DFT results

Within r2SCAN meta-GGA, Ba2Ag2Au4Al (I4/mmm, tetragonal) is found to have an interband imaginary permittivity ε″ at 0.5 eV of 22, an interband imaginary permittivity ε″ at 0.75 eV of 37, an interband imaginary permittivity ε″ at 1 eV of 25, an interband imaginary permittivity ε″ at 1.25 eV of 23, an interband imaginary permittivity ε″ at 1.5 eV of 20 and an interband imaginary permittivity ε″ at 2 eV of 11.

Within r2SCAN meta-GGA, Sc6Sb2Te3Se (C2/m) is found to have a C44 of 67.3 GPa, a C55 of 34.6 GPa, a C66 of 29.2 GPa, a C15 of 13.5 GPa, a C25 of -7.4 GPa and a C35 of -6.8 GPa.

CaP3O9 (C222_1, orthorhombic) was studied in r2SCAN meta-GGA, where its energy separation between the spin-up and spin-down valence band maxima equals 0.05 eV and its width of the fully spin-polarized energy window above the CBM equals 6.33 eV.

N on Bi's site in Sr3BiN (Pm-3m) (in the growth that favours it most) was studied in r2SCAN+rVV10 with HSE06 band edges, where its formation energy in the 0 charge state with the Fermi level at the valence band maximum equals 2.31 eV, its formation energy in the -1 charge state with the Fermi level at the valence band maximum equals 3.34 eV and its formation energy in the -2 charge state with the Fermi level at the valence band maximum equals 5.07 eV.

Na6MnO4 (P63mc) was studied in r2SCAN+U, where its K0 equals 58 GPa.

MnFeCoSi (F-43m, cubic) was studied in r2SCAN meta-GGA, where its interband imaginary permittivity ε″ at 3 eV equals 33 and its interband imaginary permittivity ε″ at 5 eV equals 8.6.

SrLa2YS4 (P2/m, monoclinic) was studied in r2SCAN meta-GGA, where its Sr-site Vzz equals -0.98 ×10²¹ V/m², its (Vxx − Vyy)/Vzz at the Sr site equals 0.29, its magnitude of the Sr quadrupole coupling constant equals 7.26 MHz, its frequency of the uppermost Sr NQR line equals 1.20 MHz, its Y-site Vzz equals 0.53 ×10²¹ V/m² and its (Vxx − Vyy)/Vzz at the Y site equals 0.56.

V6Rh12Zn (R-3, rhombohedral) was studied in r2SCAN meta-GGA, where its R at λ = 450 nm equals 71 %, its R at λ = 550 nm equals 70 %, its R at λ = 633 nm equals 70 % and its R at λ = 650 nm equals 70 %.

the LaRh2/zinc oxide (000-1) interface was studied in r2SCAN meta-GGA, where its γ_int equals -2.26 J m-2.

Within r2SCAN+U, LaMnHfO5 (P1, triclinic) is found to have a ρ of 7.11 g/cm^3 and an E_hull (compound itself excluded from the hull) of 66 meV per atom.

ordered Zr4Al0.5In0.5 (P4/m, tetragonal) was studied in HSE06 hybrid DFT, where its lowest zone-center optical phonon frequency (negative if imaginary) equals 97.99 cm⁻¹.

Within r2SCAN meta-GGA, Na6W6O19(SeO3)2 (C2, monoclinic) is found to have a Bader volume averaged over Na sites of 8.8 Å^3, a Bader volume averaged over W sites of 9.1 Å^3, a Bader volume averaged over Se sites of 14.9 Å^3 and a Bader volume averaged over O sites of 15.0 Å^3.

C21H17NO (P2_1, monoclinic) was studied in r2SCAN+rVV10, where its N 2p orbital occupancy per atom equals 3.1 and its N 2p-band center vs. VBM (occupied states) equals -4.35 eV.

A dilute Co solute in Ti4ON3 (Pm-3m, cubic) was studied in r2SCAN meta-GGA (remark: it replaces Ti), where its solution enthalpy at the solid solubility limit equals 2.15 eV, its solute-induced volume change equals -0.6 Å³ per solute atom and its solute magnetic moment equals 2.0 μB.

Within r2SCAN meta-GGA, a neutral H interstitial in Ba2Pd6AlB (C2/m) (30-atom cell, from the pure elements) is found to have a defect formation enthalpy ΔHf of 0.13 eV.

Fe3Ir8 (C2/m) was studied in r2SCAN+SOC, where its anisotropy constant K equals 2.83 MJ/m³, its E_MCA equals 0.89 meV per magnetic atom, its magnetic anisotropy field HK equals 29 T, its dimensionless magnetic hardness (κ) equals 7.66, its upper bound on (BH)_max equals 12 kJ/m³ and its spin part of the magnetisation equals 0.25 T.

Within r2SCAN meta-GGA, Sc8AlC4 (I4/m, tetragonal) is found to have a density of electronic states at εF of 0.58 per eV per atom.

Within HSE06 hybrid DFT, C22H20CuN4O6 (P-1, triclinic) is found to have a magnitude of the largest Cu magnetic moment within atomic spheres of 0.71 μB.

ordered K3OI0.5Br0.5 (P4/mmm, tetragonal) was studied in r2SCAN+rVV10, where its 1D u_rms(K) at 0 K equals 0.071 Å, its 1D u_rms(O) at 0 K equals 0.068 Å, its 1D u_rms(I) at 0 K equals 0.050 Å and its 1D u_rms(Br) at 0 K equals 0.062 Å.

TaNbPd2 (P4mm) was studied in r2SCAN meta-GGA, where its lowest zone-center optical phonon frequency (negative if imaginary) equals 130.0 cm⁻¹.

FeCrO2F2 (Pmm2, orthorhombic) was studied in r2SCAN+SOC, where its orbital magnetic moment of chromium with spins along the a axis equals -0.024 μB.

Zr incorporated on the Sm sublattice (Zr_Sm) in KNaSmTaO5 (P4/nmm, tetragonal) (in the growth limit that most favours this defect) was studied in r2SCAN with HSE06 band edges (remark: further charges may be stable), where its formation energy in the +1 charge state with the Fermi level at the valence band maximum equals -2.50 eV and its formation energy in the -1 charge state with the Fermi level at the valence band maximum equals 7.04 eV.

C3H6O (P21/c) (at 1.5 GPa) was studied in r2SCAN+D3(BJ), where its a-axis length equals 9.022 Å, its lattice constant b equals 3.839 Å, its c lattice constant equals 8.584 Å, its ρ equals 1.312 g/cm^3, its average distance from each atom to its closest neighbor equals 1.105 Å and its min. O–1NN distance equals 1.217 Å. As measured, C3H6O (P21/c) has a = 9.473, c = 8.983 Å (100 K, powder X-ray diffraction, on the paper's own axes).

Nb3CrMn2 (P4/mmm, tetragonal) was studied in r2SCAN meta-GGA, where its interband imaginary permittivity ε″ at 3 eV equals 28 and its interband imaginary permittivity ε″ at 5 eV equals 18.